We ran r2SCAN on LiNbO3-type ZnGeO3 [R3c] ((11-20) plane strained biaxially by -0.8%) and found that its lattice parameter along the a axis is 5.003 angstrom, its c lattice constant is 12.96 angstrom, its crystallographic density D_x is 6.551 g cm⁻³, its avg. NN distance r_NN is 1.890 angstrom, its shortest O–neighbor distance in the first coordination shell is 1.867 angstrom and its maximum first-shell bond length around oxygen is 1.978 angstrom.
When Hf2VGe2 [P4/mbm] is calculated with r2SCAN, the lattice parameter along the a axis is 6.714 angstrom, the c lattice constant is 3.807 angstrom, the crystallographic density D_x is 10.71 g cm⁻³ and the avg. NN distance r_NN is 2.594 angstrom.
We ran r2SCAN on CuSi [Immm] (at 2.5 GPa) and found that its lattice parameter along the a axis is 2.497 angstrom, its cell length b is 3.610 angstrom, its c lattice constant is 12.03 angstrom, its crystallographic density D_x is 5.613 g cm⁻³, its avg. NN distance r_NN is 2.399 angstrom and its shortest Cu–neighbor distance in the first coordination shell is 2.413 angstrom.
We ran r2SCAN on Mo on the Hf site (Mo(Hf)) (12-fold site) in Hf5Te4 [I4/m] (1 out of 15) and found that its lattice parameter along the a axis is 10.61 angstrom, its c lattice constant is 3.830 angstrom, its avg. dopant–NN distance (12 neighbors) is 3.041 angstrom and its per-atom volume change ΔV/V_0 is -1.122 %.
When Hf2NbSnS8 [P2/m] is calculated with r²SCAN+D3(BJ), the lattice parameter along the a axis is 5.867 angstrom, the cell length b is 3.561 angstrom, the c lattice constant is 12.53 angstrom, the crystallographic density D_x is 5.236 g cm⁻³, the avg. NN distance r_NN is 2.507 angstrom and the conventional unit cell angle β is 90.04 °.
We ran r2SCAN on Ti on the Fe site (Ti(Fe)) in B20 FeSi (with 12.5% titanium) and found that its lattice parameter along the a axis is 4.470 angstrom, its avg. dopant–NN distance (13 neighbors) is 2.572 angstrom and its per-atom volume change ΔV/V_0 is 4.626 %.
When Au on the Pt site (Au(Pt)) (site 2 of 5) in Ti5Pt5Ge3Si2 [R3m] (with 20% gold) is calculated with r2SCAN, the lattice parameter along the a axis is 4.194 angstrom, the c lattice constant is 51.70 angstrom, the avg. dopant–NN distance (8 neighbors) is 2.610 angstrom and the per-atom volume change ΔV/V_0 is 1.495 %.
We ran r2SCAN on BaMg2As2 [I4/mmm] and found that its lattice parameter along the a axis is 4.329 angstrom, its c lattice constant is 13.79 angstrom, its crystallographic density D_x is 4.317 g cm⁻³, its avg. NN distance r_NN is 2.851 angstrom and its minimum nearest-neighbour distance for Mg is 2.665 angstrom.
When 1T-VS2 [P-3m1] (at 3 GPa) is calculated with r²SCAN+D3(BJ), the lattice parameter along the a axis is 3.147 angstrom, the c lattice constant is 5.565 angstrom, the crystallographic density D_x is 4.003 g cm⁻³, the avg. NN distance r_NN is 2.322 angstrom, the shortest S–neighbor distance in the first coordination shell is 2.322 angstrom and the maximum first-shell bond length around sulfur is 2.322 angstrom. Experimentally, VS2 (P-3m1) at ambient pressure has a = 3.22 Å.
We ran HSE06 on wurtzite-kesterite Cu2ZnSiS4 ((001) plane strained biaxially by -3%) and found that its lattice parameter along the a axis is 5.958 angstrom, its cell length b is 6.215 angstrom, its c lattice constant is 9.708 angstrom, its crystallographic density D_x is 4.076 g cm⁻³, its avg. NN distance r_NN is 2.184 angstrom and its shortest S–neighbor distance in the first coordination shell is 2.118 angstrom. Measurements on Cu2ZnSiS4 (Pc) find a = 6.134 Å (synchrotron powder X-ray diffraction, on the paper's own axes). Measurements on unstrained Cu2ZnSiS4 (α, orthorhombic) find a density of 3.94 g/cm³ (experimental density).
When InGa6As3Sb4 [R3m] is calculated with r2SCAN, the lattice parameter along the a axis is 4.246 angstrom, the c lattice constant is 72.98 angstrom, the crystallographic density D_x is 5.443 g cm⁻³ and the avg. NN distance r_NN is 2.565 angstrom.
When CaLaPTe [R3m] is calculated with PBEsol, the lattice parameter along the a axis is 4.325 angstrom, the c lattice constant is 21.39 angstrom, the crystallographic density D_x is 4.853 g cm⁻³ and the avg. NN distance r_NN is 2.986 angstrom.
We ran HSE06 on Na2TlInBr4 [Imma] and found that its lattice parameter along the a axis is 9.007 angstrom, its cell length b is 9.019 angstrom, its c lattice constant is 12.75 angstrom, its crystallographic density D_x is 4.393 g cm⁻³ and its avg. NN distance r_NN is 3.121 angstrom.
We ran r2SCAN on BeZn5Te6 [P3m1] and found that its lattice parameter along the a axis is 4.259 angstrom, its c lattice constant is 21.09 angstrom, its crystallographic density D_x is 5.520 g cm⁻³ and its avg. NN distance r_NN is 2.597 angstrom.
When α-WO3 [P4/nmm] is calculated with HSE06, the lattice parameter along the a axis is 5.280 angstrom, the c lattice constant is 3.981 angstrom, the crystallographic density D_x is 6.938 g cm⁻³, the avg. NN distance r_NN is 1.807 angstrom and the maximum first-shell bond length around oxygen is 1.888 angstrom. In the lab, WO3 (P4/nmm) shows a = 5.25, c = 3.915 Å (α (tetragonal), phase stable 720 to 900 C). In the lab, WO3 (P21/c) shows a density of 7.16 g/cm³ (crystalline, approximate).
When L21 Pd2ZrAl is calculated with HSEsol, the lattice parameter along the a axis is 6.370 angstrom. Experimentally, Pd2ZrAl (Fm-3m) has a = 6.406 Å (polycrystal, powder XRD).
When Ti2CSn [R-3m] is calculated with r2SCAN, the lattice parameter along the a axis is 3.175 angstrom, the c lattice constant is 20.74 angstrom, the crystallographic density D_x is 6.229 g cm⁻³ and the avg. NN distance r_NN is 2.348 angstrom. Experimentally, Ti2CSn (P63/mmc) has a density of 6.4 g/cm³ (theoretical density from lattice parameters).
When Ta4AlC3 [P63/mmc] is calculated with r²SCAN+D4, the lattice parameter along the a axis is 3.121 angstrom and the c lattice constant is 24.125 angstrom. In the lab, it shows a = 3.1, c = 24.1 Å (α).
When Ca2CoCuN2 [Pmmm] is calculated with r2SCAN, the lattice parameter along the a axis is 3.545 angstrom, the cell length b is 3.704 angstrom, the c lattice constant is 6.909 angstrom, the crystallographic density D_x is 4.221 g cm⁻³ and the avg. NN distance r_NN is 2.030 angstrom.
We ran r2SCAN on Ti2Rh [I4/mmm] (at 7.5 GPa) and found that its lattice parameter along the a axis is 3.013 angstrom, its c lattice constant is 9.655 angstrom, its crystallographic density D_x is 7.529 g cm⁻³, its avg. NN distance r_NN is 2.644 angstrom, its shortest Ti–neighbor distance in the first coordination shell is 2.644 angstrom and its maximum first-shell bond length around titanium is 3.261 angstrom. In experiments on Ti2Rh (MoSi2 type, I4/mmm) at ambient pressure, a = 3.078, c = 9.882 Å. In experiments on Ti2Rh (phase not stated) at ambient pressure, the density is 6.76 g/cm³.
We ran r2SCAN on Hg3Zn5S6Se2 [P3m1] ((0001) plane strained biaxially by -1.6%) and found that its lattice parameter along the a axis is 3.896 angstrom, its c lattice constant is 26.92 angstrom, its crystallographic density D_x is 6.001 g cm⁻³, its avg. NN distance r_NN is 2.391 angstrom, its shortest Se–neighbor distance in the first coordination shell is 2.427 angstrom and its maximum first-shell bond length around selenium is 2.620 angstrom.
We ran r2SCAN on CaAlTaO5 [C2/c] and found that its lattice parameter along the a axis is 6.720 angstrom, its cell length b is 8.938 angstrom, its c lattice constant is 7.368 angstrom, its crystallographic density D_x is 5.406 g cm⁻³, its avg. NN distance r_NN is 1.876 angstrom and its conventional unit cell angle β is 114.4 °. In the lab, CaAlTaO5 (C2/c) shows a = 6.676, b = 8.955, c = 7.349 Å (powder X-ray diffraction, on the paper's own axes).
When Si3Ge2Sn [I-4m2] is calculated with r2SCAN, the lattice parameter along the a axis is 4.017 angstrom, the c lattice constant is 17.16 angstrom, the crystallographic density D_x is 4.175 g cm⁻³, the avg. NN distance r_NN is 2.437 angstrom, the shortest Ge–neighbor distance in the first coordination shell is 2.419 angstrom and the maximum first-shell bond length around germanium is 2.589 angstrom.
When Al on the In site (Al(In)) in wurtzite InAs [P63mc] (1 out of 18) is calculated with r2SCAN, the lattice parameter along the a axis is 4.292 angstrom, the c lattice constant is 7.051 angstrom, the avg. dopant–NN distance (4 neighbors) is 2.490 angstrom and the per-atom volume change ΔV/V_0 is -1.247 %.
When Pu2Ni2Sn [P4/mbm] is calculated with PBEsol (remark: not the ground state), the lattice parameter along the a axis is 7.039 angstrom, the c lattice constant is 3.789 angstrom, the crystallographic density D_x is 12.81 g cm⁻³, the avg. NN distance r_NN is 2.650 angstrom and the shortest nearest-neighbor distance is 2.473 angstrom.
We ran r²SCAN+D3(BJ) on Hf3TaS2Se6 [P2/m] and found that its lattice parameter along the a axis is 8.804 angstrom, its cell length b is 3.642 angstrom, its c lattice constant is 8.841 angstrom, its crystallographic density D_x is 7.350 g cm⁻³, its avg. NN distance r_NN is 2.582 angstrom and its conventional unit cell angle β is 91.59 °.
We ran PBEsol on YWO4 [Cmmm] and found that its lattice parameter along the a axis is 6.788 angstrom, its cell length b is 6.909 angstrom, its c lattice constant is 3.285 angstrom, its crystallographic density D_x is 7.259 g cm⁻³ and its avg. NN distance r_NN is 1.995 angstrom.
We ran r2SCAN on KAuC2 [P42/mmc] ((001) plane strained biaxially by -2.4%) and found that its lattice parameter along the a axis is 5.027 angstrom, its c lattice constant is 7.570 angstrom, its crystallographic density D_x is 4.515 g cm⁻³, its avg. NN distance r_NN is 1.889 angstrom, its shortest C–neighbor distance in the first coordination shell is 1.225 angstrom and its maximum first-shell bond length around carbon is 1.225 angstrom.
We ran r2SCAN on RuAl2 [I4/mmm] and found that its lattice parameter along the a axis is 3.123 angstrom, its c lattice constant is 8.441 angstrom, its crystallographic density D_x is 6.255 g cm⁻³, its avg. NN distance r_NN is 2.584 angstrom, its shortest Ru–neighbor distance in the first coordination shell is 2.584 angstrom and its maximum first-shell bond length around ruthenium is 3.123 angstrom. In experiments on RuAl2 (Fddd), the density is 6.206 g/cm³ (X-ray).
When F substituting for O (3-fold site) in CoSO4 [Pnma] (1 in 32) is calculated with r2SCAN (remark: not the ground state), the lattice parameter along the a axis is 8.661 angstrom, the cell length b is 6.718 angstrom, the c lattice constant is 4.757 angstrom, the mean dopant–nearest-neighbour distance is 1.646 angstrom and the per-atom volume change ΔV/V_0 is 1.653 %.
We ran LAK on CrBr3 [R-3] and found that its lattice parameter along the a axis is 6.452 angstrom and its c lattice constant is 18.669 angstrom. In experiments on CrBr3 (R-3), a = 6.26, c = 18.2 Å (BiI3 type, rhombohedral, hexagonal axes).
When Sr3Bi2Se6 [R-3m] is calculated with r²SCAN+D3(BJ), the lattice parameter along the a axis is 4.295 angstrom and the c lattice constant is 61.40 angstrom.